At the self-consistent phonons (a learned potential corrected by PBEsol, on DFT's structure as the potential relaxed it when warm) level, Na2MoO4 (Fddd) (temperature: 300) shows a vibrational Helmholtz free energy F_vib at T = 300 K from SCPH calculations with a PBEsol-corrected interatomic potential of 16.9 meV atom⁻¹ and a vibrational entropy at 300 K by SCPH in a potential corrected to PBEsol of 182.7 J/(mol K). In experiments on Na2MoO4 (Fd-3m), the standard entropy is 159.7 J/(mol K) (298.15 K, evaluated compilation).